Simulation summary

compound, space group, system, expt., functional, V/N [Å³/atom]
ordered IrIn0.5Al0.5, "P4/mmm, #123", -, -, MACE-MPA-0 (machine-learned potential), 15
In3Sn, "I4/mmm, #139", -, -, DFT-r2SCAN, 27
Sr6ZnGa2, "Immm, #71", -, -, DFT-r2SCAN, 39
gamma′-Ni3Ga, -, -, -, DFT-r2SCAN, 11
Ti4MoTe4, I4/m, -, -, DFT-r2SCAN, 23
HfZrNi2Au, "Cmmm, #65", under biaxial strain of +1% in the (001) plane, -, BEEF-vdW, 17
TaFe4Au, "F-43m, #216", -, -, MACE-MPA-0 (machine-learned potential), 13
BiGaO3, "Pmc21, #26", -, -, DFT-PBEsol, 13
Mn3FeN, "Pm-3m, #221", -, -, DFT-r2SCAN, 12
LaScSe2O2, "Aea2, #41", -, -, r²SCAN+D3(BJ)-ATM, 18
Ba2CaCu2Tl2O8, I4/mmm, at 8 GPa, Ba2CaCu2Tl2O8 (I4/mmm) at ambient pressure: volume 14.52 Å³/atom (diffraction), DFT-PBEsol, 13
ScFe6Sn4Ge2, "P6/mmm, #191", -, -, DFT-r2SCAN, 16
Heusler Co2MnSi, Fm-3m, -, volume 11.09 Å³/atom (diffraction), DFT-r2SCAN, 11
Au2TiWO6, "C2, #5", -, -, r²SCAN+U, 15
Au2InPd7Sn2, Cm, at 5 GPa, -, PET-MAD-S 1.6 (machine-learned potential), 16
C16H12N8O2, "P-1, #2", -, -, rVV10, 10
C12H12BN8O4PbRe, "P-1, #2", -, -, r²SCAN+rVV10, 11
LaSi, Cmcm, -, LaSi (Pnma): volume 25.16 Å³/atom (diffraction), DFT-r2SCAN, 26
TiTa, "P21/m, #11", -, -, DFT-r2SCAN, 18
Ba2NiSeO6, R-3m, -, -, r²SCAN+U, 13
NbNi2Si, Fm-3m, -, -, DFT-HSE06, 13
Mg5Se3, Cmcm, -, -, r²SCAN+rVV10, 21
Na2TlPSe4, I-42m, at 6 GPa, -, HSE12s, 24
W5As4, I4/m, -, -, DFT-r2SCAN, 17
BaH4O2Br2, "C2/c, #15", -, -, DFT-HSE06, 16
W5Mo, "Cmmm, #65", -, -, PET-OMat-S (machine-learned potential), 16
MoSi2-type Au2Al, I4/mmm, +0.8% uniaxial strain along [110], -, PET-OMat-S (machine-learned potential), 17
ordered Cd0.8Zn0.2Se0.6S0.2Te0.2, "C2, #5", "50% unlike-species pairs, C2 ordering", -, Stillinger-Weber (force field), 27
MgZn2-type ZrRu2, -, -, volume 16.23 Å³/atom (diffraction), DFT-r2SCAN, 16
BaAu2Si2, "Fmmm, #69", -, -, SevenNet-0 (machine-learned potential), 22
MgW3CN4, R3m, -, -, DFT-r2SCAN, 10
Sc4CoPd2Ag, "R-3m, #166", -, -, DFT-r2SCAN, 18